Simulation summary

Sc6GeP2S3 (space group C2/m)
functional: r2SCAN
ΔE_hull: 7 meV atom⁻¹
cohesive energy: 5.46 eV/atom
density of states at the Fermi energy: 0.29 per eV per atom
unrenormalized Sommerfeld coefficient γ0: 8.2 mJ/(mol K²)
mass density: 3.71 g/cc

Ca3ScSe4 (calcium scandium selenide) (space group P4/mmm)
functional: r2SCAN
ΔE_hull: 56 meV atom⁻¹
cohesive energy: 4.69 eV/atom
density of states at the Fermi energy: 0.28 per eV per atom
unrenormalized Sommerfeld coefficient γ0: 5.28 mJ/(mol K²)
mass density: 4.08 g/cc

intermetallic CeIrIn5 (space group P4/mmm)
functional: r2SCAN
ΔE_hull: 0.0 meV atom⁻¹
cohesive energy: 3.82 eV/atom
density of states at the Fermi energy: 0.50 per eV per atom
unrenormalized Sommerfeld coefficient γ0: 8.19 mJ/(mol K²)
mass density: 9.09 g/cc
heat of formation with spin-orbit effects included: -0.520 eV/atom
experiment: Sommerfeld coefficient 721 mJ/(mol K²)

palladium monogermanide (PdGe) (space group P2_13), at 15 GPa
functional: PBEsol+DMFT
γ: 0.800 mJ/(mol K²)

Y8NiSe3S4 (space group R-3m)
functional: r2SCAN
ΔE_hull: 23 meV atom⁻¹
cohesive energy: 5.51 eV/atom
density of states at the Fermi energy: 0.33 per eV per atom
unrenormalized Sommerfeld coefficient γ0: 12.3 mJ/(mol K²)
mass density: 5.23 g/cc

CuSc6Se5 (copper scandium selenide) (space group C2/m)
functional: r2SCAN
ΔE_hull: 2 meV atom⁻¹
cohesive energy: 4.96 eV/atom
density of states at the Fermi energy: 0.28 per eV per atom
unrenormalized Sommerfeld coefficient γ0: 7.9 mJ/(mol K²)
mass density: 4.97 g/cc

Ti3Pt2Ga (space group P4/mmm)
functional: r2SCAN
ΔE_hull: 30 meV atom⁻¹
cohesive energy: 5.54 eV/atom
density of states at the Fermi energy: 0.55 per eV per atom
unrenormalized Sommerfeld coefficient γ0: 7.74 mJ/(mol K²)
mass density: 10.77 g/cc
heat of formation with spin-orbit effects included: -0.826 eV/atom

intermetallic Zr2Ir3Ga (space group P6_3/mmc)
functional: r2SCAN
ΔE_hull: 46 meV atom⁻¹
cohesive energy: 6.79 eV/atom
density of states at the Fermi energy: 0.67 per eV per atom
unrenormalized Sommerfeld coefficient γ0: 9.48 mJ/(mol K²)
mass density: 13.82 g/cc
heat of formation with spin-orbit effects included: -0.860 eV/atom

intermetallic ScNbCo2Bi2 (space group Pmn2_1)
functional: r2SCAN
phonon entropy Sph(50 K): 18.0 J/(mol K)
phonon entropy Sph(100 K): 63.0 J/(mol K)
phonon entropy Sph(200 K): 141.0 J/(mol K)
phonon entropy Sph(298 K): 195.0 J/(mol K)
phonon entropy Sph(600 K): 296.4 J/(mol K)
phonon entropy Sph(1000 K): 372.0 J/(mol K)

MgRh4Ir3 (space group C2/m)
functional: r2SCAN
ΔE_hull: 31 meV atom⁻¹
cohesive energy: 5.74 eV/atom
density of states at the Fermi energy: 0.82 per eV per atom
unrenormalized Sommerfeld coefficient γ0: 15.52 mJ/(mol K²)
mass density: 14.95 g/cc
heat of formation with spin-orbit effects included: -0.144 eV/atom

CuNiLaNaAs2 (space group P-6m2), +1.6% biaxial strain in the (0001) plane
functional: PBEsol+DMFT
γ: 7.926 mJ/(mol K²)

Nb2Te (space group P4/nmm), sheet, 1 layer
functional: PBEsol+DMFT
γ: 9.822 mJ/(mol K²)

CaVSb3 (calcium vanadium antimonide) (space group Pbcm)
functional: r²SCAN+rVV10
ΔE_hull: 12 meV atom⁻¹
cohesive energy: 3.65 eV/atom
density of states at the Fermi energy: 0.21 per eV per atom
unrenormalized Sommerfeld coefficient γ0: 2.45 mJ/(mol K²)
mass density: 6.02 g/cc
heat of formation with spin-orbit effects included: -0.546 eV/atom

intermetallic CaScAu2 (space group P4/mmm)
functional: r2SCAN
ΔE_hull: 17 meV atom⁻¹
cohesive energy: 4.08 eV/atom
density of states at the Fermi energy: 0.67 per eV per atom
unrenormalized Sommerfeld coefficient γ0: 6.28 mJ/(mol K²)
mass density: 9.30 g/cc
heat of formation with spin-orbit effects included: -0.871 eV/atom

tribarium silicate (Ba3SiO5) (space group I4/mcm)
functional: first-order quasi-harmonic phonons in HSE06 (with r²SCAN's k-mesh correction)
HSE06-calculated bulk modulus in the Reuss approximation at room temperature: 72.9 GPa
αL (directional avg., 300 K, HSE06): 23.0 ppm/°C
Grüneisen γ (300 K, HSE06): 2.70
specific heat at constant pressure at room temperature calculated with HSE06: 190.8 J/(mol K)
HSE06 thermal pressure coefficient at room temperature: 5.38 MPa/K
quasi-harmonic atomic volume at room temperature (HSE06): 17.05 Å3/atom
experiment: volume 16.62 Å³/atom (diffraction)

intermetallic WPd3Cu2 (space group P4/mmm), (110)-oriented surface, 3.9 Å film
functional: PBEsol+DMFT
γ: 11.184 mJ/(mol K²)